DFT results

When monoclinic Li$_{2}$C$_{2}$O$_{4}$ (lithium oxalate) (#14) is calculated with DFT-r2SCAN, the volume is 10 Å³ per atom.
We ran revTPSS on rock-salt CsF (Fm-3m) and found that its volume is 28 Å³ per atom. Measurements on it find a volume of 27.11 Å³/atom (diffraction).
We ran DFT-PBE on orthorhombic GeTa$_{3}$Te$_{6}$ (#36) and found that its volume is 29 Å³ per atom.
We ran r2SCAN+D4 on trigonal Ge$_{2}$As$_{2}$Te$_{5}$ (#164) and found that its volume is 28 Å³ per atom.
When rhombohedral In$_{4}$Au$_{3}$La (#166) is calculated with DFT-r2SCAN, the volume is 25 Å³ per atom.
We ran DFT-PBEsol on tetragonal Ru$_{2}$NbTi (#123) and found that its volume is 15 Å³ per atom.
We ran DFT-r2SCAN on UOs (Pm-3m) and found that its volume is 20 Å³ per atom.
When Ba2SO (P4/mmm) is calculated with DFT-PBEsol, the volume is 27 Å³ per atom.
We ran DFT-PBE on D019 titanium trialuminide and found that its volume is 16 Å³ per atom.
When V2FeOs (Fm-3m) is calculated with DFT-r2SCAN, the volume is 13 Å³ per atom.
We ran DFT-r2SCAN on B2 AgMg (#221) and found that its volume is 18 Å³ per atom. As measured, AgMg (Pm-3m) has a volume of 18.16 Å³/atom (diffraction).
When Ba(N3)Cl (P21/m) is calculated with DFT-r2SCAN, the volume is 19 Å³ per atom.